DFT results

| crystal | symmetry | measured | functional | remark | compound formation energy from RPA total energies [eV per atom] |
|---|---|---|---|---|---|
| Heusler Co2MnGa | Fm-3m | formation enthalpy = -120 kJ/mol (powder, 298 K, high-temperature direct synthesis calorimetry) | the RPA on formation and cohesion (on r2SCAN's orbitals) | from ferromagnetic hcp Co and α-Mn | -0.20 |
| chalcopyrite BeSiAs2 | I-42d | - | the RPA on formation and cohesion (on r2SCAN's orbitals) | - | -0.32 |